compound, source, cell volume [Å³]
"ZnSiF6(H2O)6 (trigonal, I6_1 type, R-3, hexagonal axes, 78 atoms per cell)", experimental, 735.9
"Ag3PO4 (H2_1, P-43n, Z = 2, diffraction)", experimental, 217.1
"Mg2Pb (antifluorite, Fm-3m, Z = 4, 298 K)", experimental, 319.5
"PdSb2 (pyrite, Pa-3, 12 atoms per cell)", experimental, 269.5
"TiZn3 (Pm-3m, Z = 1, diffraction)", experimental, 60.8
"C7H11N3O3 (P-1, Z = 2, 120 K, diffraction)", experimental, 439.5
"K3H2S2NO7 (P-1, Z = 2, diffraction)", experimental, 422
"Ba2Cr3As2O2 (I4/mmm, 18 atoms per cell, 298 K, synchrotron powder X-ray diffraction)", experimental, 338.1